Computed values

Ti3AuC in Pm-3m
functional: r2SCAN meta-GGA
closest Ti–C contact distance: 2.08 Å
closest Ti–Au contact distance: 2.94 Å

rhombohedral LiCu3Ge2O6 in R-3c, No. 167, temperature: 300
functional: Boltzmann equation in PET-MAD, on a structure that the potential relaxed and DFT didn't
wave-like tunneling fraction of κ_L at room temperature from the Boltzmann transport equation with a machine learning potential: 3.00 %
relative weight of the four-phonon channel in the scattering of phonons that carry heat, from MLIP-based Boltzmann transport at room temperature: 9.9 %
κ-weighted median phonon MFP (MLIP, BTE, 300 K): 73.1 nm
300 K lattice thermal conductivity (LTC) along a from the Peierls–Boltzmann equation using a machine-learned potential: 13.46 W/m-K
MLIP-BTE κ_l ∥ b at room temperature: 13.46 W/m-K

SrYAgSe3 in Cmcm
functional: MACE-MPA-0 (machine-learned potential)
G_Hill: 17.57 GPa
polycrystalline Young's modulus (Hill): 46.21 GPa
VRH Poisson's ratio: 0.315
polycrystalline longitudinal sound velocity: 3.426 km s⁻¹
transverse acoustic velocity v_T in polycrystalline form: 1.780 km s⁻¹
Debye temperature derived from elastic moduli: 200.2 K

anosovite-type Ta3N5, Ni substituting for Ta, 8f site at (0, 0.13, 0.56), in equilibrium with the host's decomposition products
functional: r2SCAN with HSE06 band edges
remark: further charges may be stable
formation energy (charge 0, Fermi level at VBM): 6.31 eV
formation energy (charge -1, Fermi level at VBM): 6.32 eV
formation energy (charge -2, Fermi level at VBM): 7.45 eV
formation energy (charge -3, Fermi level at VBM): 8.83 eV
formation energy (charge -4, Fermi level at VBM): 11.69 eV

rhombohedral HfZrVSe6 in R3, No. 146
functional: r2SCAN+D3(BJ)
volume per atom: 23.4 A^3/atom

trigonal ZrPtS2Se2 in P-3m1, No. 164
functional: rVV10
remark: doubtful: the gap is so narrow that the bands may be crossed or inverted
calculated lowest direct band-gap energy E_dir: 0.578 eV

orthorhombic Ta4SiTe4 in Pbam, No. 55
functional: r2SCAN+rVV10
imaginary dielectric function ε_2 (interband only) at 3 eV: 9.7
imaginary dielectric function ε_2 (interband only) at 5 eV: 7.4

orpiment (As2S3), at the r2SCAN+rVV10 geometry
functional: G0W0 and the Bethe-Salpeter equation, for the lowest exciton, which may be dark or indirect
remark: estimated for the indirect exciton, with the direct one at 2.96 eV
calculated E_g,opt: 2.73 eV
experiment: band gap 2.7 eV (monoclinic alpha (orpiment), optical absorption)

rhombohedral Ba2AgP in R-3m, No. 166
functional: r2SCAN+rVV10
principal component of the electric field gradient at the phosphorus site: 1.25 ×10²¹ V/m²
asymmetry parameter of the electric field gradient at P: 0.00

rhombohedral Sc2BiS in R-3m, No. 166
functional: r2SCAN meta-GGA
unscreened Drude plasma energy: 3.62 eV
smallest principal value of unscreened ħω_p: 2.28 eV
position of the lowest plasmon resonance: 17.17 eV
solar absorptance α_s (opaque): 53 %
daylight transmission at 10 nm thickness: 29 %
width of the energy range where the principal components of Re ε differ in sign: 0.06 eV

C15H12N4OS in P-1
functional: r2SCAN+SOC
valence-band spin splitting: 0.00 meV
spin-splitting parameter α of the valence band: 0.00 eV Å
conduction band spin-splitting energy: 0.00 meV
linear spin-splitting coefficient of the conduction band: 0.00 eV Å

Magnéli phase V5O9 in P-1, (001) surface, ending in O over O and 2 V and, on the other side, ending in O over V2O
functional: r2SCAN meta-GGA
average surface formation energy: 1.28 J/m²
mean tensile surface stress τ (in-plane average): -0.1 N/m

monoclinic MgAg2SiSSe3 in Cm, No. 8
functional: DFT (PBEsol)
volume per atom: 23.6 A^3/atom

tetragonal Ca2Bi in P4/nmm, No. 129
functional: r2SCAN+rVV10
real relative permittivity (n² − k²) at 633 nm: 10
Im(ε) at 633 nm: 6.3

α-GaF3
functional: r2SCAN meta-GGA
formation enthalpy: -2.90 eV per atom
experiment: formation enthalpy -1163 kJ/mol (hexagonal)

monoclinic RbCeCoO4 in P2_1/m, No. 11
functional: r2SCAN+U
closest Co–O contact distance: 1.77 Å
closest Ce–O contact distance: 2.14 Å
closest Rb–O contact distance: 2.75 Å

tetragonal Ba2PdAl4Si3 in P-4m2, No. 115
functional: r2SCAN meta-GGA
volume per atom: 21.5 A^3/atom

monoclinic SrPd3Ga9 in C2/m, No. 12
functional: r2SCAN meta-GGA
PDOS(E_F) of strontium 4d orbitals per eV per atom of Sr: 0.26
PDOS(E_F) of palladium 4d orbitals per eV per atom of Pd: 0.19
PDOS(E_F) of gallium 4s orbitals per eV per atom of Ga: 0.095
PDOS(E_F) of gallium 4p orbitals per eV per atom of Ga: 0.19

orthorhombic Au2GeSe3 in Cmc2_1, No. 36, -1.5% isotropic strain within the (100) plane
functional: r2SCAN+D3(BJ)
a-axis length: 12.10 Å
b: 8.111 Å
c-axis length: 6.258 Å
theoretical density: 7.610 g/cc
mean nearest-neighbor separation: 2.387 Å
smallest first-neighbour distance of gold: 2.433 Å

trigonal Mg2In7 in P-31m, No. 162
functional: r2SCAN meta-GGA
bulk modulus: 35 GPa

monoclinic Pt3AgCu4 in P2/m, No. 10
functional: r2SCAN meta-GGA
electronic DOS in a window of about ±0.2 eV centered on the Fermi energy: 0.377 states/eV per atom

I-42d CuGaS2(110) on Fd-3m La2Hf2O7(110)
functional: r2SCAN+rVV10
work of interfacial separation: 0.784 J/m²
shortest film–substrate distance: 1.86 Å
interfacial dipole: 1.55 eV

rhombohedral MgHg2ZnSe4 in R3m, No. 160, uniaxial [0001] strain of +0.8%
functional: SevenNet-0 (machine-learned potential)
min. optical phonon freq. at Γ (imag. as negative): 22.26 cm^-1

tetragonal V5CrPd2 in P-4m2, No. 115
functional: DFT (PBEsol)
theoretical density: 8.149 g/cc
mean nearest-neighbor separation: 2.430 Å
a-axis length: 4.732 Å
c-axis length: 4.727 Å
average distance d_avg from Cr to the 14 nearest atoms: 2.746 Å
average distance d_avg from V to the 14 nearest atoms: 2.749 Å

FeO(SO4) in C2/c
functional: r2SCAN+U shifted to the HSE06 gap
refractive index at 589 nm nearly normal to the bc plane: 2.18
n_b(589 nm): 2.48
index of refraction at 589 nm for light polarized 4° from the c-axis: 3.83

tetragonal Ba8HfTi7O24 in I4mm, No. 107
functional: r2SCAN meta-GGA
remark: has imaginary modes
electronic dielectric constant: 5.36
index of refraction (n): 2.31
linear birefringence: 0.113
below-gap reflectance: 0.157
high-frequency polarizability α_∞: 74.3 Å³ per formula unit
maximum polar LO phonon wavenumber: 802 cm^-1

orthorhombic BaPuO3
functional: r2SCAN shifted to the HSE06 gap
calculated absorption onset relative to the band gap: 0.29 eV
E_onset (direct absorption, α = 10/μm): 3.07 eV
589 nm absorption coefficient due to k-conserving transitions: 0.00 per μm
ideal solar cell efficiency η (thickness L = 0.5 μm, direct absorption): 6.7 %

tetragonal Y2Co5As2 in P4/mmm, No. 123
functional: PBEsol+SOC
electronic DOS in a window of about ±0.2 eV centered on the Fermi energy: 0.765 states/eV per atom
largest atomic spin magnetic moment: 0.616 μ_B
largest orbital moment magnitude on any atom: 0.058 μ_B

tetragonal Ti4Nb3Al in P4/mmm, No. 123
functional: r2SCAN meta-GGA
imaginary dielectric function ε_2 (interband only) at 0.5 eV: 114
imaginary dielectric function ε_2 (interband only) at 0.75 eV: 92
imaginary dielectric function ε_2 (interband only) at 1 eV: 62
imaginary dielectric function ε_2 (interband only) at 1.25 eV: 45
imaginary dielectric function ε_2 (interband only) at 1.5 eV: 35
imaginary dielectric function ε_2 (interband only) at 2 eV: 21

orthorhombic CsAlCl4 in Pnma, No. 62, valence-band holes
functional: r2SCAN+SOC
remark: The holes are so heavy that they may hop rather than move in bands, which the calculation assumes
Seebeck coefficient at room temperature and a carrier concentration of 1e+18 cm⁻³: 714 uV/K
Seebeck coefficient at room temperature and a carrier concentration of 1e+19 cm⁻³: 515 uV/K
Seebeck coefficient at room temperature and a carrier concentration of 1e+20 cm⁻³: 317 uV/K
Seebeck coefficient at room temperature and a carrier concentration of 1e+21 cm⁻³: 120 uV/K

monoclinic La8Mg2Al in C2/m, No. 12
functional: r2SCAN meta-GGA
average Bader charge of La: 0.37 e
average Bader charge of Mg: -0.61 e
average Bader charge of Al: -1.77 e

rhombohedral Ag6TaF12 in R-3, No. 148
functional: r2SCAN meta-GGA
average QTAIM atomic volume of Ag: 20.0 Å³
average QTAIM atomic volume of Ta: 8.7 Å³
average QTAIM atomic volume of F: 14.4 Å³